Ba2GaO3Br (P4/nmm)
functional: revPBE0
calculated direct band gap: 4.327 eV

RbInI₄O₁₂ (C2)
functional: AM05
calculated direct band gap: 3.011 eV

Li₇TaO₆ (R3)
functional: DSH
calculated direct band gap: 8.011 eV
optical transition energy (median): 13.10 eV

ZrGa₂F₈ (C2/m)
functional: HSE06
calculated direct band gap: 5.340 eV
orientationally averaged effective hole mass (harmonic average): 1.619 m_0

PbMgSn3Se2Te3 (Amm2)
functional: HSE06
calculated direct band gap: 0.591 eV

InSb₅Te₉ (Cm)
functional: r2SCAN+D4
remark: doubtful: the gap is so narrow that the bands may be crossed or inverted
calculated direct band gap: 0.550 eV

SrMg₂Zr₂O₇ (Imm2), on the lattice of SrMg2Ti2O7
functional: AK13
calculated direct band gap: 4.478 eV

Sn₂ZnO₃ (C2/m)
functional: HSE06
remark: doubtful
calculated direct band gap: 0.409 eV

ScBr₂I (C2/m)
functional: HISS
calculated direct band gap: 4.346 eV

tetragonal tungsten bronze K₂LaNb₅O₁₅ (P4/mbm), -1.2% biaxial strain in the (001) plane
functional: DD-PBE0
calculated direct band gap: 3.848 eV

Hf₃PtSe₈ (C2/m)
functional: HSE06+D3
calculated direct band gap: 1.149 eV

α-WSnO₄, +1.2% shear strain between [010] and [001]
functional: PBE0
remark: doubtful: the differences between the cells may be largely numerical noise or rounding
calculated direct band gap: 2.924 eV
measured: unstrained WSnO4 (β, P213): band gap 2.7 eV (approximate)

zinc-blende GaSb (F-43m), +2.25% shear strain between [110] and [001]
functional: HSE06
calculated direct band gap: 0.677 eV
measured: unstrained GaSb (zinc blende, F-43m): band gap 0.73 eV (300 K, direct)

LiCaH₃ (Pm-3m)
functional: HSE06@PBE
calculated direct band gap: 3.779 eV

PbGe₂Cl₆ (C2/m)
functional: vdW-DF-cx
calculated direct band gap: 2.742 eV

ZrGe₂O₆ (11-20) surface (P-31m), 9.8 Å film
functional: HSE06
calculated direct band gap: 5.420 eV

YZnNS (R-3m)
functional: rVV10
calculated direct band gap: 0.773 eV

zinc silicon nitride (P3m1), at 9 GPa
functional: AM05
calculated direct band gap: 1.022 eV

GaAl4As4Sb (I-4m2)
functional: PBEsol
calculated direct band gap: 0.829 eV

Mg2Si (Fm-3m), +4.5% shear strain between [001] and [110]
functional: HSE12
calculated direct band gap: 2.471 eV
measured: unstrained Mg2Si (fluorite, Fm-3m): smallest direct gap 2.1 eV (Γ15 to Γ1 transition, from optical spectra)

neon (P6₃/mmc)
functional: HSE06+D3
calculated direct band gap: 14.73 eV
measured: Ne (Fm-3m): optical gap 17.36 eV (n=1 exciton in VUV absorption)

LuAu₂GaS₄ (I-4)
functional: HSE06
calculated direct band gap: 1.820 eV

BeHg3S4 (I-42m)
functional: HSE06
calculated direct band gap: 1.387 eV

α-stannous sulfide (Pnma), +1.6% biaxial strain in the (001) plane, other dimensions held
functional: LC-ωPBE
calculated direct band gap: 6.140 eV
measured: unstrained SnS (Pnma): smallest direct gap 1.23 eV (20 K, photoreflectance)